{"formula": "ZnBeGe2N4", "sg": "I-4", "case": "point defect O_N", "xc": "HSE", "trap level E_t − E_v (+1/-1) [eV]": 3.25, "trap depth E_c − E_t (+1/-1) [eV]": 0.57}
{"formula": "Ba3Au3Zn", "sg": "C2/m", "xc": "r²SCAN", "density of states at the Fermi level with spin-orbit coupling [per eV per atom]": 0.67}
{"formula": "LaCo5P2", "sg": "Immm", "xc": "r²SCAN", "m(La) [μB]": -0.09}
{"formula": "C4H8Cl4O2Re", "sg": "C2/c", "xc": "r2SCAN+rVV10", "energy above the convex hull [meV/atom]": 133, "atomisation energy per atom [eV/atom]": 4.15, "crystal density [g/cc]": 2.88, "heat of formation with spin-orbit effects included [eV/atom]": -0.538}
{"formula": "Ba2CaAu4Ge3", "sg": "P-4m2", "xc": "r²SCAN", "maximum ρλ over the transport axes [×10⁻¹⁶ Ω m²]": 34.3}
{"formula": "Pt2AuZn8", "sg": "Immm", "xc": "r²SCAN", "stiffness matrix element C44 [GPa]": 52.4, "stiffness matrix element C55 [GPa]": 60.8, "stiffness matrix element C66 [GPa]": 20.9}
{"formula": "LaOH", "sg": "F-43m", "xc": "HSE", "atomic volume [Å³ per atom]": 15.1}
{"formula": "GaTaO4", "sg": "Pnc2", "xc": "r²SCAN", "a-axis lattice thermal conductivity at 300 K (r2SCAN, phonon BTE) [W/m-K]": 7.45, "lattice thermal conductivity along the b axis at 300 K (BTE, r2SCAN) [W/m-K]": 7.59, "phonon thermal conductivity along the c axis at 300 K from r2SCAN Boltzmann transport calculations [W/m-K]": 5.06, "cutoff MFP giving half of the total lattice thermal conductivity at 300 K by the BTE with the r2SCAN meta-GGA [nm]": 40.4, "isotopically pure average lattice thermal conductivity at 300 K (r2SCAN, BTE) [W/m-K]": 6.72, "four-phonon contribution to the total scattering rate of heat-carrying phonons at 300 K (BTE, r2SCAN) [%]": 5.0}
{"formula": "ordered Cd0.5Hg0.5Se0.25Te0.75", "sg": "R3m", "xc": "GGA-PBEsol", "lowest zone-center optical phonon frequency (negative if imaginary) [cm-1]": 17.98}
{"formula": "RuAuAl2", "sg": "Cmmm", "xc": "r²SCAN", "λ_dip (reflectance) [nm]": 480, "dip reflectance [%]": 34}
{"formula": "CaCN2(01-12) (R-3m)/Sb2Te2Se(0001) (R-3m) interface", "xc": "r2SCAN+rVV10", "work of separation W_sep [J/m^2]": 0.318, "minimum interfacial distance [Å]": 3.35, "dipole potential step across the interface [eV]": -0.0287}
{"formula": "NaCa2InCl8", "sg": "P2/m", "xc": "r2SCAN+rVV10", "hole mass along an axis tilted 21° from [10−1] [m0]": 3.6, "hole mass along an axis tilted 19° from [101] [m0]": 10, "hole mass along the b-axis [m0]": 15}
{"formula": "ZnBe2S3", "sg": "Fdd2", "case": "conduction electrons", "xc": "HSE06 + SOC", "absolute Seebeck coefficient S(T = 600 K) at doping level N = 1e+18 cm⁻³ [μV K⁻¹]": -529, "absolute Seebeck coefficient S(T = 600 K) at doping level N = 1e+19 cm⁻³ [μV K⁻¹]": -336, "absolute Seebeck coefficient S(T = 600 K) at doping level N = 1e+20 cm⁻³ [μV K⁻¹]": -175, "absolute Seebeck coefficient S(T = 600 K) at doping level N = 1e+21 cm⁻³ [μV K⁻¹]": -56}
{"formula": "CaMn4Al8", "sg": "I4/mmm", "xc": "r²SCAN", "Mn 3d orbital occupancy per atom": 5.8, "manganese 3d band centre (filled states only, Fermi level at zero) [eV]": -2.47, "Al 3p orbital occupancy per atom": 2.4, "aluminum 3p band centre (filled states only, Fermi level at zero) [eV]": -3.49}
{"formula": "tetrataenite (NiFe)", "case": "-1.5% uniaxial strain parallel to [100]", "xc": "r²SCAN", "remark": "doubtful", "mean Fermi velocity ⟨v_F⟩ [10⁵ m/s]": 5.029}
{"formula": "NaY(PO4)F", "sg": "C2/m", "case": "point defect Cr_Y", "xc": "HSE", "remark": "further charges may be stable", "trap level E_t − E_v (+1/0) [eV]": 0.55, "trap depth E_c − E_t (+1/0) [eV]": 6.97, "trap level E_t − E_v (0/-1) [eV]": 3.58, "trap depth E_c − E_t (0/-1) [eV]": 3.94, "trap level E_t − E_v (-1/-2) [eV]": 6.87, "trap depth E_c − E_t (-1/-2) [eV]": 0.65}
{"formula": "Ag5Cl7", "sg": "P-1", "xc": "r2SCAN+rVV10", "atomic volume [Å³ per atom]": 21.6}
{"formula": "InSn3", "sg": "P21/m", "xc": "r²SCAN", "DOS at E_F [per eV per atom]": 0.46}
{"formula": "CaPtNiSi2", "sg": "I-4m2", "xc": "GGA-PBEsol", "lowest zone-center optical phonon frequency (negative if imaginary) [cm-1]": 123.9}
{"formula": "rock-salt europium(II) telluride", "xc": "LAK", "elastic tensor component C33 [GPa]": 86.8, "elastic tensor component C44 [GPa]": 17.1, "elastic tensor component C66 [GPa]": 17.1, "experimental value": "C44 16.3 GPa (single crystal, 77.6 K, ultrasonic velocities)"}
{"formula": "BaCa2Si6", "sg": "Immm", "xc": "r²SCAN", "stiffness matrix element C44 [GPa]": 56.2, "stiffness matrix element C55 [GPa]": 34.6, "stiffness matrix element C66 [GPa]": 23.1}
{"formula": "ordered Mg3Sb0.5As1.5", "sg": "Ia-3", "xc": "r2SCANh", "atomic volume [Å³ per atom]": 24.9}
{"formula": "(110)-oriented double perovskite Ba2YSbO6 surface", "sg": "Fm-3m", "case": "outermost layer 2 O, subsurface Ba2YSbO2, from the bulk band edges", "xc": "HSE", "surface electron affinity (EA) [eV]": 1.01}
{"formula": "Mg2Sn3O8", "sg": "P63mc", "xc": "r²SCAN", "one-dimensional rms displacement of Mg atoms at 298 K [Å]": 0.078, "one-dimensional rms displacement of Sn atoms at 298 K [Å]": 0.063, "one-dimensional rms displacement of O atoms at 298 K [Å]": 0.077}